| compound | symmetry | case | method | volume [Å³ per atom] | observed |
|---|---|---|---|---|---|
| MnAs2O6 | P-31m | - | HSE06 | 10.4 | - |
| TiAs | P-6m2 | -2% biaxial strain in the (0001) plane | HSE12s | 16.7 | - |
| Bi4Sb3Te | Pm | - | r2SCAN+rVV10 | 32.7 | - |
| HfSc2Zn3 | P4/mmm | - | HSEsol | 17.9 | - |
| Mo6InSi | P4/mmm | - | MS0 | 15.6 | - |
| Sc3B3N | P-3m1 | - | PBEsol | 11.2 | - |
| HgBiSb | I4mm | - | r2SCAN+rVV10 | 30.3 | - |
| AcSBr | R-3m | - | r2SCAN+rVV10 | 33.8 | - |
| thortveitite-type Sc2Si2O7 | - | - | r2SCAN+rVV10 | 11.4 | volume 11.47 Å³/atom (diffraction) |
| Sn5O(PO4)6 | R-3 | - | r²SCAN | 14.9 | - |
| Ir8Mn | I4/mmm | - | PBEsol | 13.8 | - |
| NiLa2CaBa | P4/mmm | - | r²SCAN | 37.5 | - |
| Al2Ga2AsSb3 | P3m1 | - | vdW-DF3-opt2 | 27.9 | - |
| PdRhV6 | Pm-3 | - | r²SCAN | 13.5 | - |
| KSrZr2O6 | P4/mmm | - | HSE06 | 14.3 | - |
| Cu2HgGe0.6Sn0.4S4 | I-42m | random alloy | r²SCAN | 20.5 | - |
| GeBr4 | I-42m | 6 GPa | HSE06+D3 | 26.0 | GeBr4 (P21/c) at ambient pressure: volume 34.68 Å³/atom (93 K, diffraction) |
| MnIrCoGe | F-43m | at 12 GPa | r2SCAN-L | 12.5 | - |
| IrAgK2Cl6 | P-3m1 | uniaxially strained by +1% along [1-100] | HSE06 | 29.2 | - |
| WZr10Sb5 | I422 | - | r²SCAN | 22.1 | - |
| AuRhCaSi2 | I-4m2 | - | r²SCAN | 17.6 | - |
| GaIn3As3P | P4/mmm | - | r²SCAN | 21.5 | - |
| OsCuLaSrO6 | P1 | - | r2SCAN+U | 12.4 | - |
| ZrB12 | Fm-3m | - | MS2 | 7.7 | volume 7.82 Å³/atom (293 K, diffraction) |
| Pb5CaTe6 | C2/m | - | r2SCAN+rVV10 | 33.9 | - |
| Al5Bi3O12 | Ia-3d | - | HSE06 | 11.5 | - |
| NiLaC2 | Amm2 | - | PBE0 | 13.8 | - |
| K2Mn(SO4)2·2H2O | P-1 | - | r2SCAN+U | 11.8 | volume 11.94 Å³/atom (diffraction) |
| MnRh3Ga2 | P-3m1 | - | r²SCAN | 13.6 | - |
| RhRuNbSc | F-43m | - | PBEsol | 15.7 | - |
| Sn2RuY2 | Ibam | - | r²SCAN | 25.0 | - |
| NiY6I10 | P-1 | - | r2SCAN+rVV10 | 36.2 | volume 36.06 Å³/atom (293 K, diffraction) |